At the r²SCAN level, VCrB₃ in Cmcm shows an E_hull of 61 meV atom⁻¹, a cohesive energy per atom of 5.93 eV per atom, a total DOS at the Fermi energy of 0.32 per eV per atom, a bare Sommerfeld coefficient of 3.75 mJ/(mol K²) and a mass per unit volume of 5.48 g/cm^3.
At the r²SCAN level, W2IrB2 in P4/mbm shows an E_hull of 64 meV atom⁻¹, a cohesive energy per atom of 7.40 eV per atom, a total DOS at the Fermi energy of 0.29 per eV per atom, a bare Sommerfeld coefficient of 3.40 mJ/(mol K²), a mass per unit volume of 17.09 g/cm^3 and a formation energy per atom including spin-orbit coupling of -0.297 eV per atom.
At the r2SCAN+U level, Bi₂Fe₂O₇ in Fd3̄m shows an E_hull of 138 meV atom⁻¹, a total DOS at the Fermi energy of 0.34 per eV per atom, a bare Sommerfeld coefficient of 8.9 mJ/(mol K²), a mass per unit volume of 7.91 g/cm^3 and a formation energy per atom including spin-orbit coupling of -1.194 eV per atom.
According to r²SCAN, Y₂Sc₅Zr in Pbam has an E_hull of 111 meV atom⁻¹, a cohesive energy per atom of 4.15 eV per atom, a total DOS at the Fermi energy of 1.29 per eV per atom, a bare Sommerfeld coefficient of 24.24 mJ/(mol K²) and a mass per unit volume of 3.84 g/cm^3.
According to r²SCAN, YCu₄Zn in F4̄3m has an E_hull of 14 meV atom⁻¹, a cohesive energy per atom of 3.76 eV per atom, a total DOS at the Fermi energy of 0.43 per eV per atom, a bare Sommerfeld coefficient of 6.06 mJ/(mol K²) and a mass per unit volume of 7.79 g/cm^3.
At the r²SCAN level, Ta₈Ir in I4/mmm shows an E_hull of 30 meV atom⁻¹, a cohesive energy per atom of 8.08 eV per atom, a total DOS at the Fermi energy of 0.86 per eV per atom, a bare Sommerfeld coefficient of 18.18 mJ/(mol K²), a mass per unit volume of 17.32 g/cm^3 and a formation energy per atom including spin-orbit coupling of -0.223 eV per atom.
According to r²SCAN, SrZnGe in P6₃/mmc has an E_hull of 15 meV atom⁻¹, a cohesive energy per atom of 3.00 eV per atom, a total DOS at the Fermi energy of 0.23 per eV per atom, a bare Sommerfeld coefficient of 1.62 mJ/(mol K²) and a mass per unit volume of 5.08 g/cm^3.
According to r2SCAN+rVV10, K₃InU₃S₈ in R3̄m has an E_hull of 46 meV atom⁻¹, a cohesive energy per atom of 4.80 eV per atom, a total DOS at the Fermi energy of 0.27 per eV per atom, a bare Sommerfeld coefficient of 9.6 mJ/(mol K²), a mass per unit volume of 4.83 g/cm^3 and a formation energy per atom including spin-orbit coupling of -1.593 eV per atom.
According to r2SCAN+rVV10, Hg3CdTe4 in Pmn21 has an E_hull of 10 meV atom⁻¹, a cohesive energy per atom of 1.94 eV per atom, a total DOS at the Fermi energy of 0.003 per eV per atom, a bare Sommerfeld coefficient of 0.064 mJ/(mol K²), a mass per unit volume of 7.32 g/cm^3 and a formation energy per atom including spin-orbit coupling of -0.251 eV per atom.
At the r²SCAN level, Ti₈CuC₄ in C2/m shows an E_hull of 84 meV atom⁻¹, a cohesive energy per atom of 6.16 eV per atom, a total DOS at the Fermi energy of 0.58 per eV per atom, a bare Sommerfeld coefficient of 17.8 mJ/(mol K²) and a mass per unit volume of 4.80 g/cm^3.
According to r²SCAN, SrCaSn2O6 in Pmc21 has a C_V at 50 K of 29 J/(mol K), a C_V at 100 K of 88 J/(mol K), a C_V at 200 K of 163 J/(mol K), a C_V at 298 K of 199 J/(mol K), a C_V at 600 K of 234 J/(mol K) and a C_V at 1000 K of 244 J/(mol K).
At the r²SCAN level, MgPd4Cu in C2/m shows an E_hull of 36 meV atom⁻¹, a cohesive energy per atom of 3.99 eV per atom, a total DOS at the Fermi energy of 0.45 per eV per atom, a bare Sommerfeld coefficient of 6.30 mJ/(mol K²) and a mass per unit volume of 9.82 g/cm^3.
According to r2SCAN+U, α-diiron trioxide (Fe2O3) in R3̄c has a C_V at 50 K of 7.5 J/(mol K), a C_V at 100 K of 32.0 J/(mol K), a C_V at 200 K of 74.0 J/(mol K), a C_V at 298 K of 95.5 J/(mol K), a C_V at 600 K of 116.0 J/(mol K) and a C_V at 1000 K of 121.5 J/(mol K). Experiment gives it a heat capacity of 103.85 J/(mol K) (haematite, 298 K).
At the r²SCAN level, Y₂MnB₁₀ in Pbam shows an E_hull of 73 meV atom⁻¹, a cohesive energy per atom of 6.16 eV per atom, a total DOS at the Fermi energy of 0.18 per eV per atom, a bare Sommerfeld coefficient of 5.5 mJ/(mol K²) and a mass per unit volume of 4.36 g/cm^3.
At the PBEsol+DMFT level, marcasite-type ruthenium dinitride (RuN2) shows an electronic specific heat coefficient C_el/T of 3.897 mJ/(mol K²).
According to ab initio molecular dynamics (r2SCAN, at a learned potential's melting point), ErPdSn in P-62m has a latent heat of fusion (AIMD) of 81.3 kJ/mol, a relative volume change upon fusion of 8.4 %, a mean atomic volume of the crystal at the computed melting point from first-principles molecular dynamics of 22.54 Å³ per atom, a ρ_liq at the calculated T_m (AIMD) of 8.89 g/cm^3, an average atomic diffusion coefficient in the melt at the calculated melting point (AIMD) of 1.0 10⁻⁵ cm²/s and an electronic DOS at E_F of the melt from ab initio molecular dynamics at the calculated melting temperature of 0.50 per eV and atom.
At the r²SCAN level, Sc₅Re₈Si₁₂ in Amm2 shows an E_hull of 0.0 meV atom⁻¹, a cohesive energy per atom of 6.10 eV per atom, a total DOS at the Fermi energy of 0.22 per eV per atom, a bare Sommerfeld coefficient of 13.2 mJ/(mol K²), a mass per unit volume of 9.17 g/cm^3 and a formation energy per atom including spin-orbit coupling of -0.615 eV per atom.
At the PBEsol+DMFT level, the (1 1 1) facet of MoZn₃ in Pm3̄m (4.4 Å film) shows an electronic specific heat coefficient C_el/T of 16.576 mJ/(mol K²).
According to r²SCAN, Zr₂V₆Sb₉ in P4/nmm has an E_hull of 56 meV atom⁻¹, a cohesive energy per atom of 4.01 eV per atom, a total DOS at the Fermi energy of 0.53 per eV per atom, a bare Sommerfeld coefficient of 21.4 mJ/(mol K²), a mass per unit volume of 7.44 g/cm^3 and a formation energy per atom including spin-orbit coupling of -0.346 eV per atom.
At the r²SCAN level, chalcopyrite ZnGeAs2 in I-42d shows a S_vib at 50 K of 14.8 J/(mol K), a S_vib at 100 K of 44.8 J/(mol K), a S_vib at 200 K of 96.4 J/(mol K), a S_vib at 298 K of 132.0 J/(mol K), a S_vib at 600 K of 199.2 J/(mol K) and a S_vib at 1000 K of 249.6 J/(mol K). Measurements on it find a standard entropy of 150.7 J/(mol K).
At the GGA-PBEsol level, BeO in P42/mnm shows a minimum optical phonon frequency ω_min at the Γ point (imaginary modes negative) of 180.9 cm⁻¹, an average electronic part of the relative permittivity of 3.045, a mean linear thermal expansivity at room temperature of 4.294 ppm/K, a Gruneisen gamma at room temperature of 0.860, an isobaric heat capacity C_p at room temperature of 26.28 J/(mol K) and an entropy (298.15 K) of 14.840 J/(mol K). Measurements on BeO (P63mc) find an electronic permittivity of 3 (optical dielectric constant), a heat capacity of 25 J/(mol K) (293 K) and a standard entropy of 14 J/(mol K) (298.15 K, evaluated compilation). Measurements on BeO (bromellite, P63mc) find a Grüneisen parameter of 1.27 (298 K). Measurements on BeO (wurtzite, P63mc) find a linear thermal expansion coefficient of 7.5 10⁻⁶/K (ceramic).
At the r²SCAN level, Y₅Ir₄Si₁₄ in P2₁/c shows an E_hull of 0.0 meV atom⁻¹, a cohesive energy per atom of 5.79 eV per atom, a total DOS at the Fermi energy of 0.34 per eV per atom, a bare Sommerfeld coefficient of 18.2 mJ/(mol K²), a mass per unit volume of 6.69 g/cm^3 and a formation energy per atom including spin-orbit coupling of -0.805 eV per atom.
At the r2SCAN+rVV10 level, Sr₆Si₂ON in Fm3̄m shows an E_hull of 64 meV atom⁻¹, a cohesive energy per atom of 3.96 eV per atom, a total DOS at the Fermi energy of 0.55 per eV per atom, a bare Sommerfeld coefficient of 12.9 mJ/(mol K²) and a mass per unit volume of 3.91 g/cm^3.
According to PBEsol+DMFT, Y₃RuZn₂ in P4/mmm has an electronic specific heat coefficient C_el/T of 12.036 mJ/(mol K²).